Calculated properties

BiFePtO6 (space group P-31c), at 600 K | r²SCAN+U | lattice thermal conductivity (a): 5.9 W/(m K) | lattice thermal conductivity (b): 5.9 W/(m K) | lattice thermal conductivity (c): 5.4 W/(m K)
BaGd2O4 (space group Pnma), at 300 K | r²SCAN | lattice thermal conductivity: 4.5 W/(m K) | isotopically pure lattice thermal conductivity: 4.6 W/(m K) | lattice thermal conductivity in 100 nm grains: 3.2 W/(m K) | lattice thermal diffusivity: 2.0 mm²/s | isochoric heat capacity: 2.22 MJ/(m³ K) | heat capacity weighted anharmonic linewidth percent of frequency: 2.6
BaSb2B4O12 (space group C2/c), at 600 K | r²SCAN | lattice thermal conductivity (a): 2.1 W/(m K) | lattice thermal conductivity (b): 1.3 W/(m K) | lattice thermal conductivity (c): 1.4 W/(m K)
EuI2 (space group Pnma), at 300 K | r²SCAN+rVV10 | lattice thermal conductivity (a): 0.82 W/(m K) | lattice thermal conductivity (b): 0.99 W/(m K) | lattice thermal conductivity (c): 1.1 W/(m K)
Rb2Si4O9 (space group P63/m), T/K = 300 | r²SCAN | lattice thermal conductivity: 5.3 W/(m K) | isotopically pure lattice thermal conductivity: 5.3 W/(m K) | lattice thermal conductivity in 100 nm grains: 4.0 W/(m K) | lattice thermal diffusivity: 2.4 mm²/s | isochoric heat capacity: 2.16 MJ/(m³ K) | heat capacity weighted anharmonic linewidth percent of frequency: 1.4
Ca2BrClF2 (space group P4mm), T/K = 300 | r²SCAN+rVV10 | lattice thermal conductivity (a): 4.3 W/(m K) | lattice thermal conductivity (b): 4.3 W/(m K) | lattice thermal conductivity (c): 1.6 W/(m K)
BaV4O9 (space group P2/c), T/K = 600 | r²SCAN+U | lattice thermal conductivity: 2.0 W/(m K) | isotopically pure lattice thermal conductivity: 2.0 W/(m K) | lattice thermal conductivity in 100 nm grains: 1.8 W/(m K) | lattice thermal diffusivity: 0.65 mm²/s | isochoric heat capacity: 3.16 MJ/(m³ K) | heat capacity weighted anharmonic linewidth percent of frequency: 4.2
spinel CoMn2O4, T/K = 600 | r²SCAN+U | lattice thermal conductivity (a): 10 W/(m K) | lattice thermal conductivity (b): 10 W/(m K) | lattice thermal conductivity (c): 6.3 W/(m K)
Pd3As2S8 (space group P-3m1), at 300 K | r²SCAN+rVV10 | lattice thermal conductivity (a): 2.4 W/(m K) | lattice thermal conductivity (b): 2.4 W/(m K) | lattice thermal conductivity (c): 2.0 W/(m K)
As2SeS2 (space group P21/c), T/K = 300 | r²SCAN+rVV10 | lattice thermal conductivity: 1.5 W/(m K) | isotopically pure lattice thermal conductivity: 1.5 W/(m K) | lattice thermal conductivity in 100 nm grains: 1.1 W/(m K) | lattice thermal diffusivity: 0.93 mm²/s | isochoric heat capacity: 1.58 MJ/(m³ K) | heat capacity weighted anharmonic linewidth percent of frequency: 1.7
Ca2PdO4 (space group Pbam), at 600 K | r²SCAN | lattice thermal conductivity: 7.1 W/(m K) | isotopically pure lattice thermal conductivity: 7.2 W/(m K) | lattice thermal conductivity in 100 nm grains: 5.4 W/(m K) | lattice thermal diffusivity: 2.3 mm²/s | isochoric heat capacity: 3.12 MJ/(m³ K) | heat capacity weighted anharmonic linewidth percent of frequency: 2.4
MgMnO2 (space group R-3m), T/K = 300 | r²SCAN+U | lattice thermal conductivity (a): 15 W/(m K) | lattice thermal conductivity (b): 15 W/(m K) | lattice thermal conductivity (c): 13 W/(m K)
RhBO3 (space group R-3c), T/K = 300 | r²SCAN | lattice thermal conductivity: 63 W/(m K) | isotopically pure lattice thermal conductivity: 63 W/(m K) | lattice thermal conductivity in 100 nm grains: 26 W/(m K) | lattice thermal diffusivity: 23 mm²/s | isochoric heat capacity: 2.72 MJ/(m³ K) | heat capacity weighted anharmonic linewidth percent of frequency: 0.56
VO2 (space group C2/c), T/K = 300 | r²SCAN+U | lattice thermal conductivity (a): 17 W/(m K) | lattice thermal conductivity (b): 12 W/(m K) | lattice thermal conductivity (c): 15 W/(m K) [measured: VO2 (P21/c): thermal conductivity = 3.5 W/(m K) (polycrystal, 99% dense, 295 K, laser flash)]
LaCrO3 (space group Pnma), T/K = 300 | r²SCAN+U | lattice thermal conductivity (a): 6.6 W/(m K) | lattice thermal conductivity (b): 5.0 W/(m K) | lattice thermal conductivity (c): 6.8 W/(m K) [measured: thermal conductivity = 0.04 W/(cm K) (perovskite)]
SrAl2Ge2O8 (space group P-3), T/K = 600 | r²SCAN | lattice thermal conductivity (a): 2.6 W/(m K) | lattice thermal conductivity (b): 2.6 W/(m K) | lattice thermal conductivity (c): 2.1 W/(m K)